Calculated properties

Q: What does HSE06 + SOC give for electrons in the conduction band of CuScS2 in P3m1?
A: The S (600 K, doping 1e+18 cm⁻³) is -689 μV K⁻¹, the S (600 K, doping 1e+19 cm⁻³) is -492 μV K⁻¹, the S (600 K, doping 1e+20 cm⁻³) is -297 μV K⁻¹ and the S (600 K, doping 1e+21 cm⁻³) is -132 μV K⁻¹.

Task: estimate the r2SCAN with HSE06 band edges result for a Mo-on-Re substitution (MoRe) in Rb2Na3ReO6 in C2/m (remark: further charges may be stable).
Answer: zero-phonon transition energy for electron capture by the q = 0 defect 1.91 eV, Franck–Condon relaxation energy on electron trapping by the 0 charge state 1.26 eV, mean phonon energy Eph for capture of an electron by the 0 charge state 42 meV, S (Huang–Rhys, lower bound) for e⁻ capture at q = 0 30.2 and configuration-coordinate crossing-point barrier for electron capture by the 0 charge state 0.08 eV

Task: estimate the r2SCAN, against HSE06's band edges result for a Sn-on-vanadium substitution (Sn_V) in Ca7V3N9 in P2_1/m.
Answer: defect acceptor level above the valence band edge 0.29 eV, deepest defect level measured from the nearest band edge 0.29 eV, defect emission peak energy 0.58 eV and classical capture barrier 0.23 eV

Q: What does r2SCAN meta-GGA give for Sr7Ir4O19 in P-1?
A: The elastic stiffness constant C45 is -1.7 GPa, the elastic stiffness constant C46 is 0.3 GPa and the elastic stiffness constant C56 is 2.5 GPa.

Q: What does r2SCAN meta-GGA give for Pd6GeSb2 in P-62m?
A: The average volume of palladium atoms by Bader partitioning is 16.9 Å³, the average volume of germanium atoms by Bader partitioning is 12.5 Å³ and the average volume of antimony atoms by Bader partitioning is 18.3 Å³.

Task: estimate the r2SCAN meta-GGA result for LuRu3O9 in P2_1/m.
Answer: mean Bader charge on lutetium atoms 2.26 e, mean Bader charge on ruthenium atoms 2.14 e and mean Bader charge on oxygen atoms -0.96 e

Task: estimate the r2SCAN meta-GGA result for NaY(BH4)4 in Cmcm.
Answer: mean Bader charge on sodium atoms 0.91 e, mean Bader charge on yttrium atoms 2.11 e, mean Bader charge on boron atoms 1.76 e and mean Bader charge on hydrogen atoms -0.63 e

Q: What does DFT (PBEsol) give for ScPdNiGa in F-43m?
A: The volume per atom is 14.5 Å³ per atom.

When ErZn5 (P63/mmc) is measured, the volume is 17.28 Å³/atom (diffraction).
Task: estimate the r2SCAN meta-GGA result for ErZn5 in P63/mmc.
Answer: volume per atom 16.4 Å³ per atom

Q: What does WC give for ScZrZnCd in I4/mmm (in the YZrZnCd lattice)?
A: The density of states within about 0.2 eV of the Fermi energy is 1.123 states/eV per atom.

Q: What does DFT-LDA give for Ti4Mn3Rh in P4/mmm?
A: The density of states within about 0.4 eV of the Fermi energy is 0.888 states/eV per atom.

Task: estimate the HSE06 hybrid DFT result for LiTiCoSn in F-43m.
Answer: frequency of the lowest Γ-point optical mode (negative values denote imaginary frequencies) 212.2 cm-1

Q: What does r2SCAN+U give for LiNiO2 in P2_1/c?
A: The largest atom-resolved magnetic moment is 1.13 Bohr magnetons, the magnetization is 0.35 T and the energy gain of the FM state over the most stable alternative spin configuration is 5 meV per magnetic atom.

Q: What does r2SCAN meta-GGA give for SrPt3P in P4mm?
A: The imaginary part of the interband dielectric function at 0.5 eV is 39, the imaginary part of the interband dielectric function at 0.75 eV is 27, the imaginary part of the interband dielectric function at 1 eV is 19, the imaginary part of the interband dielectric function at 1.25 eV is 25, the imaginary part of the interband dielectric function at 1.5 eV is 33 and the imaginary part of the interband dielectric function at 2 eV is 18.

Task: estimate the r2SCAN meta-GGA result for Ba2FeN2 in C2/m.
Answer: Neel temperature 67 K, mean-field estimate of the ordering temperature 1290 K, Curie-Weiss temperature θCW -1280 K, total magnon bandwidth W_mag 76 meV, maximum magnon velocity v_max 40 km s⁻¹ and lowest magnon propagation speed 17 km s⁻¹

Task: estimate the DFT (PBEsol) result for a Ge-on-Fe substitution (GeFe) in Cs4Fe2O5 in C2/c (1/8 substitution) (remark: not the ground state).
Answer: net magnetic moment of the simulation cell (spin only) 34 Bohr magnetons and largest local magnetic moment (spin contribution) 3.520 Bohr magnetons

Q: What does r2SCAN meta-GGA give for CaCu4As2 in R-3m?
A: The Ca 3d partial density of states at the Fermi level per eV per Ca atom is 0.28, the Cu 3d partial density of states at the Fermi level per eV per Cu atom is 0.057, the As 4s partial density of states at the Fermi level per eV per As atom is 0.010 and the As 4p partial density of states at the Fermi level per eV per As atom is 0.18.

Q: What does GW (G0W0@r2SCAN) give for orthorhombic LaYO3?
A: The VBM quasiparticle weight Z is 0.77.

Task: estimate the DFT (PBEsol) result for Ba2PtPd in P2_1/m.
Answer: E_form -0.61 eV/atom

Q: What does r2SCAN meta-GGA give for Ca2Mg3Cd in P6_3/mmc?
A: The Drude plasma frequency is 3.86 eV, the r.m.s. Fermi speed is 5.47 ×10⁵ m/s, the ρ0λ product is 19.2 ×10⁻¹⁶ Ω m², the minimum plasma frequency is 3.77 eV, the maximum Drude plasma frequency is 4.02 eV and the product of resistivity and electron mean free path along the most favourable axis is 18.1 ×10⁻¹⁶ Ω m².

Q: What does r2SCAN meta-GGA give for Sc2Ru3Si4 in C2/c?
A: The K0 is 182 GPa.

Task: estimate the rVV10 result for ScI3 in R-3 ((0001)-plane biaxial strain: -3%).
Answer: frequency of the lowest Γ-point optical mode (negative values denote imaginary frequencies) 46.39 cm-1

Task: estimate the r2SCAN meta-GGA result for Ca5ZnO6 in C2/m.
Answer: shear modulus of elasticity 70 GPa and E 176 GPa

Q: What does r2SCAN meta-GGA give for W2CSi in Imm2?
A: The cell parameter a is 2.980 Å, the b-axis length is 6.539 Å, the unit cell dimension c is 5.246 Å, the ρ_calc is 13.25 g/cm^3 and the mean nearest-neighbour (NN) spacing is 2.276 Å.